First-principles data

## RbLiHfS₃ [Cmcm]
r2SCAN shifted to the HSE06 gap results
theoretical absorption threshold measured from the band-gap energy: 0.16 eV
optical absorption edge at 10 μm⁻¹ (direct transitions only): 3.25 eV
α_dir(589 nm): 0.00 per μm
ideal solar cell efficiency for a 0.5 μm thick absorber with direct absorption only: 8.7 %

## SrCuGe₂ [Cmcm]
PET-MAD-S 1.6 (machine-learned potential) results
VRH shear modulus G: 41.77 GPa
Hill Young's modulus E_H: 103.8 GPa
maximum zone-centre vibrational frequency of the computational cell: 244.9 cm⁻¹
ν_VRH: 0.242
longitudinal wave velocity of the polycrystalline aggregate: 4.536 km s⁻¹
speed of sound (shear waves, polycrystal): 2.646 km s⁻¹

## Li₃SbS₄ [I4̄2m]
HSE06 results
theoretical band gap E_g: 3.40 eV

## AgCu2PSe4 [I-42m], Br on Se's site
r2SCAN with HSE06 band edges results
remark: further charges may be stable
unpaired electron count at charge 0: 1
unpaired electron count at charge -1: 0.00

## CaZrIr₂ [P4/mmm], under biaxial strain of -1.5% in the (001) plane
HSE06 results
atomic volume: 18.3 Å³ per atom

## Pb₄ZrTi₃O₁₂(100) surface [I4mm], ZrTi₃O₈-terminated, with Pb₄O₄ beneath and, on the other side, Pb₄O₄-terminated, with ZrTi₃O₈ beneath
r²SCAN results
average surface energy: 0.85 J m⁻²
average isotropic surface stress (positive = tensile): 1.6 N/m

## La3BiO7 [Cmcm], electrons
HSE06+SOC results
peak τ-scaled power factor σS²/τ at 300 K: 3.4 ×10¹⁰ W/(m K² s)
peak τ-scaled power factor σS²/τ at 600 K: 9.1 ×10¹⁰ W/(m K² s)
peak τ-scaled power factor σS²/τ at 900 K: 16 ×10¹⁰ W/(m K² s)

## Y4N2Te3 [Pnna]
r2SCAN+rVV10 results
yttrium 4d occupation number per atom: 1.6
Y 4d-band center vs. VBM (occupied states): -2.39 eV
nitrogen 2p occupation number per atom: 4.1
N 2p-band center vs. VBM (occupied states): -2.18 eV
tellurium 5s occupation number per atom: 1.7
Te 5s-band center vs. VBM (occupied states): -10.44 eV

## TaVCN [P-3m1]
PBEsol+DMFT results
theoretical band gap E_g: 0.00 eV

## B₃N₃H₃Br₃ [Pnma]
r2SCAN+rVV10 results
boron 2p occupation number per atom: 1.4
B 2p-band center vs. VBM (occupied states): -3.63 eV
nitrogen 2p occupation number per atom: 4.2
N 2p-band center vs. VBM (occupied states): -4.35 eV
hydrogen 1s occupation number per atom: 0.5
H 1s-band center vs. VBM (occupied states): -6.10 eV

## CaScC [R3m]
r²SCAN results
G: 21 GPa
Young's modulus (Y): 55 GPa

## tetragonal AgAlTe₂(110)/rhombohedral GeTe(112̄0) interface
r2SCAN+rVV10 with HSE06 band edges results
valence band offset (AgAlTe₂ relative to GeTe): -0.716 eV
conduction band offset (AgAlTe₂ relative to GeTe): 0.540 eV

## amorphous SiO2 on Ge(001)
r2SCAN with dielectric-dependent hybrid r2SCAN band edges results
remark: the glass was annealed by switching bonds; this method missed its lab check
valence band offset (Ge relative to SiO₂): 4.90 eV
internal photoemission barrier: 4.77 eV

## BaSrMgTe3 [Pnma]
r2SCAN+rVV10 results
atomic volume: 35.3 Å³ per atom

## Ag₃BiTe₃(101̄1) surface [R3̄], Te-terminated, with Ag beneath
r2SCAN+rVV10 results
Δz of surface Te (positive away from the slab center): 0.23 Å

## Mn₂Rh₃Pt₄ [C2/m]
r²SCAN results
size of the spin moment per manganese atom with spin-orbit interaction included: 3.91 μ_B

## TmAgSn [P63mc]
HSE06 results
300 K thermoelectric power (TEP) without doping: -11 μV/K
600 K thermoelectric power (TEP) without doping: -21 μV/K
900 K thermoelectric power (TEP) without doping: -28 μV/K

## CsRbPdSe₂ [C2/m]
PBEsol results
static dielectric constant κ: 10.4

## Zn12InGa7 [R-3m]
r²SCAN results
formation energy: 0.14 eV/atom

## YbAg [Pm-3m], (100) surface, ending in Yb over Ag
r²SCAN results
workfunction: 3.17 eV

## Fe5Ga2B2 [Cmce]
r²SCAN results
d ln μ/d ln V of the magnetic moment μ: 0.89
hydrostatic bulk modulus: 168 GPa

## Ba₂SnSe₂S₂ [P2₁/m]
r2SCAN+rVV10 results
Ba RMS displacement per axis at 298 K: 0.122 Å
Sn RMS displacement per axis at 298 K: 0.108 Å
Se RMS displacement per axis at 298 K: 0.148 Å
S RMS displacement per axis at 298 K: 0.119 Å

## PbMnCr₂O₈ [C2/m]
r2SCAN+U results
electron DOS effective mass: 1.9 mₑ
CB effective density of states at 300 K: 6.3e+19 cm⁻³
separation between the lowest conduction band and the next one of the same spin: 0.11 eV
m_h*: 14 mₑ
m*_DOS,h: 15 mₑ
effective density of states for holes at T = 300 K: 1.4e+21 cm⁻³

## Cu2SiTe3 [Cc], gap: own, wavelength: 589, thickness: 500
r2SCAN with independent particles and r2SCANh's gap results
difference in optical absorption threshold between polarizations: 0.16 eV
absorption coefficient at 589 nm: 22.53 per μm
theoretical maximum solar cell efficiency for a film 500 nm thick: 26.7 %
high-frequency dielectric constant ε_∞ in the independent-particle approximation: 12.14

## Pb2GaSbS5 [Cmc21]
r²SCAN results
energy above the convex hull: 25 meV/atom
cohesive energy of the solid: 3.47 eV/atom
theoretical density: 5.81 g cm⁻³
E_form (SOC): -0.549 eV/atom

## W₃VSe₈ [P6̄m2], under biaxial strain of -0.8% in the (101̄0) plane
r2SCAN+D3(BJ) results
net magnetization: 0.08 μB/atom

## MgPa2S5 [Pbam]
r²SCAN results
net magnetization: 0.00 μB/atom

## fcc Ir
MS2 results
C33: 669 GPa
C44: 294 GPa
C66: 294 GPa
expt.: C44 = 270 GPa (0 K)

## Ag₂Al₂TeSe₃(201̄) surface [C2], Ag-terminated, with Se beneath, from the bulk band edges
HSE06 results
surface ionization potential: 5.97 eV

## aragonite-type AmBO₃
HSE06 results
theoretical band gap E_g: 3.40 eV

## MgGaAl(116) surface [I4₁/amd]
r²SCAN results
γ_surf: 0.63 J m⁻²

## Y2MnO4(AsO4) [I-4m2], (100) surface, ending in 2 O over Y2MnO4As, from the bulk band edges
HSE06 results
surface ionization potential: 8.07 eV